Simulation summary

r2SCAN+D4 predicts that β-HfB₂O₅ has a G_iso of 150 GPa, a polycrystalline Young's modulus E of 373 GPa, an effective isotropic Poisson ratio of 0.246, an elastic stiffness constant C11 of 426 GPa, an elastic stiffness constant C12 of 150 GPa and an elastic stiffness constant C13 of 115 GPa.

vdW-DF2 predicts that δ′-LiAl₃ (Pm3̄m) has a G_iso of 35.0 GPa, a polycrystalline Young's modulus E of 85.8 GPa, an effective isotropic Poisson ratio of 0.226, an elastic stiffness constant C11 of 116 GPa, an elastic stiffness constant C12 of 20.2 GPa and an elastic stiffness constant C13 of 20.2 GPa.

r2SCAN+D4 predicts that H2 Mg7 O16 Si4 (C2) has a G_iso of 98.4 GPa, a polycrystalline Young's modulus E of 242 GPa and an effective isotropic Poisson ratio of 0.230.

Measurements on Zr2SnC (P63/mmc) find a Young's modulus of 178 GPa. revPBE+D3 gives Zr2SnC MAX phase (P63/mmc) a G_iso of 92.0 GPa, a polycrystalline Young's modulus E of 227 GPa, an effective isotropic Poisson ratio of 0.236, an elastic stiffness constant C11 of 249 GPa, an elastic stiffness constant C12 of 66.3 GPa and an elastic stiffness constant C13 of 102 GPa.

Experiment gives Eu1 O4 P1 (P21/c) a shear modulus of 63 GPa (monazite) and a Young's modulus of 162 GPa (polycrystal). B3LYP predicts that Eu1 O4 P1 (P2₁/c) has a G_iso of 56.5 GPa, a polycrystalline Young's modulus E of 146 GPa, an effective isotropic Poisson ratio of 0.292, an elastic stiffness constant C11 of 225 GPa, an elastic stiffness constant C12 of 69.7 GPa and an elastic stiffness constant C13 of 80.8 GPa.

In the lab, AlO(OH) (Pnma) shows a shear modulus of 117.2 GPa (by Brillouin spectroscopy, on a single crystal). AM05 gives diaspore (AlO(OH)) (Pnma) a G_iso of 120 GPa, a polycrystalline Young's modulus E of 286 GPa, an effective isotropic Poisson ratio of 0.195, an elastic stiffness constant C11 of 338 GPa, an elastic stiffness constant C12 of 91.0 GPa and an elastic stiffness constant C13 of 77.9 GPa.

optB88-vdW gives NZP-type RbTi₂(PO₄)₃ a G_iso of 57.8 GPa, a polycrystalline Young's modulus E of 149 GPa, an effective isotropic Poisson ratio of 0.290, an elastic stiffness constant C11 of 164 GPa, an elastic stiffness constant C12 of 67.0 GPa and an elastic stiffness constant C13 of 102 GPa.

Measurements on HoVO4 (I41/amd) find a C11 of 246.4 GPa. r2SCANh predicts that HoVO4 (I41/amd) has a G_iso of 57.6 GPa, a polycrystalline Young's modulus E of 153 GPa, an effective isotropic Poisson ratio of 0.331, an elastic stiffness constant C11 of 275 GPa, an elastic stiffness constant C12 of 53.3 GPa and an elastic stiffness constant C13 of 93.9 GPa.